{"formula": "BaRhPd₂Ga₄", "sg": "No. 166", "xc": "r2SCAN meta-GGA", "bulk modulus [GPa]": 83}
{"formula": "Ba6RhAgAu2", "sg": "R3", "xc": "r2SCAN meta-GGA", "bulk modulus [GPa]": 19}
{"formula": "HfPd3In2", "sg": "Cmmm", "xc": "r2SCAN meta-GGA", "bulk modulus [GPa]": 132}
{"formula": "TiCoPt", "sg": "Cmcm", "xc": "r2SCAN meta-GGA", "bulk modulus [GPa]": 190}
{"formula": "SrWO4", "sg": "P21/c", "xc": "r2SCAN meta-GGA", "bulk modulus [GPa]": 54, "measured": "SrWO4 (scheelite, I41/a): bulk modulus 63 GPa (powder, ADXRD in diamond-anvil cell)"}
{"formula": "TaNi₄Pd", "sg": "No. 216", "xc": "r2SCAN meta-GGA", "bulk modulus [GPa]": 243}
{"formula": "HoCuIn", "sg": "P-62m", "xc": "r2SCAN meta-GGA", "bulk modulus [GPa]": 86}
{"formula": "hexagonal NdPO₄", "xc": "r2SCAN meta-GGA", "bulk modulus [GPa]": 106, "measured": "NdPO4 (P21/c): bulk modulus 127 GPa (polycrystal)"}
{"formula": "SrRhCuSb₂", "sg": "No. 129", "xc": "r2SCAN meta-GGA", "bulk modulus [GPa]": 82}
{"formula": "MnGe₆Se₈", "sg": "No. 148", "xc": "r2SCAN+rVV10", "bulk modulus [GPa]": 27}
{"formula": "TaSi₄C₅", "sg": "No. 8", "xc": "PET-OMat-S (machine-learned potential)", "bulk modulus [GPa]": 156}
{"formula": "Sr2LuBiO6", "sg": "Fm-3m", "xc": "SevenNet-l3i5+D3(BJ) (machine-learned potential)", "remark": "doubtful: the cell is unstable against strain in DFT", "bulk modulus [GPa]": 132}
{"formula": "Ba₂Cu₂ThS₅", "sg": "No. 12", "xc": "r2SCAN+rVV10", "bulk modulus [GPa]": 57}
{"formula": "Ba₂Au₂In", "sg": "No. 15", "xc": "r2SCAN meta-GGA", "bulk modulus [GPa]": 40}
{"formula": "Ti₂Fe₃P₂", "sg": "No. 160", "xc": "DFT (PBEsol)", "bulk modulus [GPa]": 233}
{"formula": "SrCd₂Sb₂", "sg": "No. 164", "xc": "r2SCAN+rVV10", "bulk modulus [GPa]": 45}